[HSE12s] GeMgSe2 (space group Cmc21): calculated smallest direct gap = 0.642 eV, hole eff. mass (directional harmonic avg.) = 0.451 mₑ
[PBEsol] Rb2CoF4 (space group I4/mmm), (001) surface plane, t_film = 6.8 Å: electron work function = 2.33 eV
[HISS] Co (space group Fm-3m), -1% uniaxial strain along [001]: density of states N(E) averaged over approximately EF ± 0.2 eV = 0.425 states/eV per atom, near-EF spin polarization = -57.94 %, maximum spin magnetic moment on a single atom = 1.943 μ_B; vs experiment: Co (cubic close-packed (fcc), nanocrystalline, Fm-3m): ordered moment 1.8 μB (film, 21.6 nm, for Co, 300 K, SQUID magnetometry)
[r2SCAN] Dy4B6O15 (space group C2/c): energy spacing of the two uppermost valence bands = 0.00 eV
[PBEsol] Y3Ir2Pd (space group P4/mmm): volume = 19.8 A^3/atom
[LDA (VWN)] CaYPd4Ga2 (space group P-6m2): density of states N(E) averaged over approximately EF ± 0.2 eV = 0.500 states/eV per atom
[r2SCAN] B20 RuGe (space group P213): phonon free energy Fph(50 K) = 36 meV/atom, phonon free energy Fph(100 K) = 33 meV/atom, phonon free energy Fph(200 K) = 18 meV/atom, phonon free energy Fph(298 K) = -8 meV/atom, phonon free energy Fph(600 K) = -129 meV/atom, phonon free energy Fph(1000 K) = -348 meV/atom
[r2SCAN+D3(BJ)] K2ZrTeO6 (space group Fm-3m): heat of formation = -2.34 eV per atom
[r2SCAN + SOC] Sr2CaAl2As4 (space group C2/m) (remark: The undoped crystal's own electrons and holes change the coefficient by 10 μV/K or more up to 10¹⁸ per cm³ at 600 K and up to 10¹⁹ at 900 K, and the second set's often at heavier doping and lower temperature too. Those values, of which some even have their sign reversed, hang on the gap, and on giving electrons and holes the same relaxation time. r2SCAN usually makes a gap too narrow. HSE06 gives these bands a gap of 0.78 eV): Seebeck coeff. (intrinsic, 3rd most conductive direction, 300 K) = 225 uV/K, Seebeck coeff. (intrinsic, 3rd most conductive direction, 600 K) = 168 uV/K, Seebeck coeff. (intrinsic, 3rd most conductive direction, 900 K) = 138 uV/K
[HSE06] RbTi2(PO4)3 (space group R-3c): calculated band-gap energy = 4.45 eV
[HSE06] Li14Mn2S9 (space group P-3): calculated band-gap energy = 3.83 eV
[r2SCAN with HSE06 band edges] AgMnO4 (space group P21/c), Cd on Ag's site, in equilibrium with the phases into which the crystal would decompose (remark: further charges may be stable): defect formation energy of the 0 charge state for EF at the valence band edge = 1.05 eV